DFT results

Compound; Space group; Functional; Bulk modulus B [GPa]; experiment
Ta₂NbAl; No. 123; DFT (r2SCAN); 181; -
Li₂Ba₄SrGa₂P₄H₂S₂; No. 6; DFT (r2SCAN); 44; -
zabuyelite (Li2CO3); C2/c; DFT (r2SCAN); 60; bulk modulus = 31.5 GPa (powder, high-pressure neutron diffraction)
Sc3PtGa2Al3; P-62m; DFT (r2SCAN); 110; -
NbNi₅; No. 216; DFT (r2SCAN); 229; -
Hf₃Al; No. 223; DFT (r2SCAN); 112; -
Na2LaReN4; I-4; PET-OMat-S (machine-learned potential); 53; -
TaRu₃; No. 221; PBEsol+SOC; 305; -
Sr₃NiAu; No. 12; PET-OMat-S (machine-learned potential); 18; -
C11H16Cl2CuN4; P-1; r2SCAN+rVV10; 21; -
Ta2TiSiC4; P3m1; DFT (r2SCAN); 202; -
ZnS2O6F2; P-3; DFT (r2SCAN); 14; -
YNiRhGe2; P4/nmm; DFT (r2SCAN); 145; -
MgGa₂GeN₄; No. 31; r2SCAN+rVV10; 183; -
CuGaTeS; No. 9; DFT (r2SCAN); 67; -
BaSr₂S₃; No. 71; r2SCAN+rVV10; 51; -
Sc₃SiN₂; No. 194; DFT (r2SCAN); 153; -
Y₃Pt₂CuIn₃; No. 189; DFT (r2SCAN); 101; -
MnFe₃V₂(PO₄)₆; No. 1; r2SCAN+U; 153; -
ScFe4Al8; I4/mmm; DFT (r2SCAN); 123; -
CsCl-type NH₄F; -; r2SCAN+rVV10; 57; -
MoAlGe; No. 153; DFT (r2SCAN); 176; -
In₂Te₃; No. 109; r2SCAN+rVV10; 15; -
In₄Sb₃Se; No. 121; r2SCAN+rVV10; 42; -
La₃SbAsO; No. 11; r2SCAN+rVV10; 56; -
CsRbBr₂I₄; No. 166; hybrid DFT (HSE06); 7; -
Sr₂La₂CoFeO₈; No. 38; DFT (r2SCAN); 154; -
AgBiS₂; No. 166; DFT (r2SCAN); 68; -
AgAu₄; No. 71; DFT (r2SCAN); 145; -
La₂Ir₂Ga; No. 15; DFT (r2SCAN); 105; -
BaScInTe4; I-4; r2SCAN+rVV10; 22; -
Be₃Cd₂Zn₂S₇; No. 160; PET-OMAD-S (machine-learned potential); 74; -